First-principles data

RaPbTeO₆ (P312)
functional: r2SCAN meta-GGA
average Ra Bader charge: 1.75 e
average Pb Bader charge: 2.15 e
average Te Bader charge: 3.37 e
average O Bader charge: -1.21 e

Mg₁₄NiCoO₁₆ (Pmmm), 600 K
functional: r2SCAN+U
size of cubic forces relative to harmonic forces in per cent for classical thermal motion: 19
four-phonon share of heat-carrying phonon scattering in per cent: 9

LiTaO₃(101̄0)–Au(001) interface
functional: r2SCAN+rVV10
interface distance d_int: 1.71 Å

RbAgPbF₆ (P312)
functional: r2SCAN+SOC
enthalpy of formation: -2.1 eV atom⁻¹

TlVF₆ (R3̄m)
functional: DD-RSH-CAM
theoretical minimum vertical band gap: 5.373 eV

BiInS₃ (P2₁/m)
functional: HSE06 hybrid DFT
theoretical VBM–CBM gap: 2.0 eV
lab value: BiInS3 (Pnma): band gap = 1.3 eV (film, 500 nm, optical absorption)

BaSr₃Zn₄ (P4/mmm)
functional: r2SCAN meta-GGA
magnitude of the Zn quadrupole coupling constant: 2.51 MHz
highest nuclear quadrupole resonance frequency of zinc: 0.673 MHz

SrSnSe₂ (R3̄m)
functional: HSE06 hybrid DFT
theoretical minimum direct energy gap: 1.59 eV
theoretical band-gap energy (incl. SOC): 1.53 eV
theoretical minimum direct band gap with spin-orbit coupling: 1.53 eV

film of Ta₂Se₃(101̄) on InVO₄(001)
functional: r2SCAN+rVV10
remark: this method failed a lab check: work of separation
interfacial work of separation: 0.797 J m⁻²

BaO2 (P21/c)
functional: r2SCAN meta-GGA
hole effective mass along b: 5.4 m_e
valence-band hole effective mass at an angle of 6° to a: 8.4 m_e
mh at 6° to the (001) plane normal: 10 m_e

MgSn2Te4 (C2/m)
functional: r2SCAN+rVV10
average volume per atom: 31 Å³/atom

amorphous C57Si27H16 at 2.452 g/cm³
functional: r2SCAN+rVV10
remark: a learned potential made the glass; this method failed its lab check; its conductivities tend to be low
thermal conductivity (Allen-Feldman, 100 K): 0.410 W m⁻¹ K⁻¹
thermal conductivity (Allen-Feldman, 150 K): 0.636 W m⁻¹ K⁻¹
thermal conductivity (Allen-Feldman, 200 K): 0.800 W m⁻¹ K⁻¹
thermal conductivity (Allen-Feldman, 250 K): 0.918 W m⁻¹ K⁻¹
thermal conductivity (Allen-Feldman, 400 K): 1.11 W m⁻¹ K⁻¹
thermal conductivity (Allen-Feldman, 500 K): 1.17 W m⁻¹ K⁻¹

Sr6PS2Br3 (C2/m)
functional: r2SCAN+rVV10
orbital-resolved DOS at EF for Sr 4d (eV⁻¹ per Sr atom): 0.58
orbital-resolved DOS at EF for P 3p (eV⁻¹ per P atom): 0.040
orbital-resolved DOS at EF for S 3p (eV⁻¹ per S atom): 0.029
orbital-resolved DOS at EF for Br 4p (eV⁻¹ per Br atom): 0.031

C₁₃H₁₇N₇O (P1̄)
functional: r2SCAN+rVV10
E_hull: 176 meV per atom
crystal binding energy relative to isolated atoms: 4.75 eV atom⁻¹
crystal density: 1.43 g cm⁻³

SrRhPdGe2 (P4/nmm)
functional: r2SCAN meta-GGA
Vzz(Sr): 0.17 ×10²¹ V/m²
strontium electric field gradient (EFG) asymmetry parameter: 0.00
magnitude of the Sr quadrupole coupling constant: 1.25 MHz
highest nuclear quadrupole resonance frequency of strontium: 0.209 MHz
Vzz(Rh): 1.07 ×10²¹ V/m²
rhodium electric field gradient (EFG) asymmetry parameter: 0.00

Mo₅Re (C2/m)
functional: r2SCAN+rVV10
electronic DOS in a window of about ±0.2 eV centered on the Fermi energy: 0.717 states/eV per atom